Computed values

VMnRh6 (P4/mmm) by r2SCAN -> field gradient Vzz (V) -0.40 ×10²¹ V/m², field gradient's asymmetry (V) 0.00, quadrupole coupling size (V) 0.501 MHz, highest NQR line (V) 0.107 MHz, field gradient Vzz (Mn) 0.13 ×10²¹ V/m², field gradient's asymmetry (Mn) 0.00
Co2Ge (P4/nmm) by r2SCAN -> nearest neighbours (Co–Ge) 2.35 Å
In₃P₂As (Pmn2₁, No. 31) by HSE06 -> theoretical band gap 0.93 eV
SrCoSeO6 (C2) by r²SCAN+U -> magnetisation 0.11 T
TaRhCu₄ (F4̄3m, No. 216) by r2SCAN -> theoretical band gap with spin-orbit coupling 0.00 eV
ordered NbZr₀.₅Ti₀.₅N₂ (P3m1, No. 156) by PET-OMAD-S (machine-learned potential) -> shear modulus (Hill average) 144.1 GPa, Young's modulus (Hill average) 366.4 GPa, elastic constant C11 467.7 GPa, elastic constant C12 167.4 GPa, elastic constant C13 161.5 GPa, elastic constant C33 488.1 GPa
NiRu₂Ga₃ (Cmmm, No. 65) by r2SCAN -> elastic constant (C44) 100 GPa, elastic constant (C55) 121 GPa, elastic constant (C66) 94.9 GPa
Bi₄Po₂O₉Br₂ (P4mm, No. 99) by r²SCAN+rVV10 shifted to the HSE06 gap -> refractive index at 589 nm (across c) 2.57, refractive index at 589 nm (along c) 2.42
MnCu₄In (112̄1) surface (P6₃mc, No. 186) by r2SCAN -> surface energy 1.54 J/m²
La4NiBi2 (I4/mmm) by r²SCAN+rVV10 -> colour CIELAB (L*) 71, colour CIELAB (a*) -2, colour CIELAB (b*) 1, colour CIELAB (C*) 2
monoclinic hafnium(IV) oxide (P2₁/c, No. 14), C substitutional on O next to a vacancy on the O sublattice (C_O–V_O) by HSE06 -> net spin moment (charge +4) 0 μB, net spin moment (charge 0) 0 μB, net spin moment (charge -1) 1 μB, net spin moment (charge -2) 0 μB
Mg₂Hf₂PdCdB₆ (P3m1, No. 156) by r2SCAN -> bulk modulus 148 GPa
C14 Laves phase ScTc₂ (P6₃/mmc, No. 194) by anisotropic Eliashberg theory in r²SCAN -> superconducting temperature by anisotropic Eliashberg theory in r2SCAN 19.6 K [experiment: superconducting temperature 10.9 K]
SnFBr (C2/m, No. 12), 4 GPa by rVV10 -> lattice constant c 7.426 Å, density 5.864 g/cm³
Ba₄CoNbO₈ (1 1 0) surface (Cmmm, No. 65), terminated by half a layer of Co over BaO by r²SCAN+U -> moment within spheres of topmost atoms (Co) 2.62 μB
C₈H₁₀F₃N₃O₃ (P1̄, No. 2) by r²SCAN+rVV10 -> nearest neighbours (H–N) 1.02 Å, nearest neighbours (C–H) 1.08 Å, nearest neighbours (C–O) 1.24 Å, nearest neighbours (C–N) 1.32 Å, nearest neighbours (C–F) 1.34 Å
ordered In₀.₅Al₀.₅O (Cm, No. 8) by rVV10 -> lowest optical phonon at the zone centre (negative if imaginary) 45.29 cm⁻¹
FeRu (R-3m), double counting: fixed, bands: r2scan, kelvin: 600 by r²SCAN+DMFT at 600 K with a fixed double counting, paramagnetic -> paramagnet's gap by DMFT 0.0 eV
MnFe2Co4Pt2 (P3m1) by HSE06 (remark: doubtful: the cells may be in different spin or electronic states, so their differences needn't come from the stated change) -> net magnetic moment 2.05 μB per atom
alpha-tristrontium phosphate (R3̄m, No. 166), electrons in the conduction band by HSE06 + spin-orbit coupling -> Seebeck coefficient at 300 K (doping 1e+18 per cm³) -389 μV/K, Seebeck coefficient at 300 K (doping 1e+19 per cm³) -200 μV/K, Seebeck coefficient at 300 K (doping 1e+20 per cm³) -66 μV/K, Seebeck coefficient at 300 K (doping 1e+21 per cm³) -45 μV/K
monolayer WTeSe stacked on monolayer WS₂ by HSE06 with r²SCAN's spin-orbit shift -> theoretical lower sheet's gap 2.044 eV, theoretical upper sheet's gap 1.493 eV
melt-quenched amorphous 48.1Ta₂O₅–51.9HfO₂ (mol%) by r²SCAN+rVV10 (remark: a learned potential made the glass) -> Cahill-Pohl minimum thermal conductivity at 300 K 0.79 W/(m K), Cahill-Pohl minimum thermal conductivity at high temperature 0.85 W/(m K), longitudinal speed of sound 4.18 km/s, transverse speed of sound 2.25 km/s
InBPAs (Pmm2, No. 25) by PBEsol -> lowest optical phonon at the zone centre (negative if imaginary) 76.47 cm⁻¹
scheelite-type lithium gadolinium tetrafluoride by r²SCANh -> volume 12.3 Å³ per atom
Li₂UGeSe₄ (P2/m, No. 10) by HSE06 -> theoretical band gap 1.58 eV
RhGa₃ (P4₂/mnm, No. 136) by HSE06 + spin-orbit coupling -> undoped carriers of each sign (300 K) 5.5e+20 per cm³, undoped carriers of each sign (600 K) 6.1e+20 per cm³, undoped carriers of each sign (900 K) 6.9e+20 per cm³
AgO (P21/c) by r2SCAN -> highest mode slope 1.0 cm-1/GPa, highest mode Gruneisen parameter 0.14, least Gruneisen parameter of modes from 50 cm-1 -0.4, bulk modulus 73 GPa
Mn(PO₄)F (P1̄, No. 2) by r²SCAN+U (remark: without LO-TO splitting) -> highest zone-center phonon frequency 1109 cm⁻¹
Tl₂SmHoS₄ (P2/m, No. 10) by r²SCAN+rVV10 (remark: 4f levels left out) -> energy above hull 3 meV/atom, density 6.78 g/cm³, formation energy with spin-orbit coupling -1.685 eV/atom
La₃CuIn₃Ge₂ (P6̄2m, No. 189) by r2SCAN -> mean interband ε2 from 800 to 2500 nm 34
ordered Mg₀.₂₅Zn₀.₇₅Se₀.₇₅Te₀.₂₅ (Amm2, No. 38) by PBEsol -> transverse speed of sound in a polycrystal 2.156 km/s, elastic Debye temperature 246.8 K
La₂Pd₄ZnSn₃ (P4̄m2, No. 115) by r2SCAN -> resistivity times mean free path along worst axis 25.6 ×10⁻¹⁶ Ω m²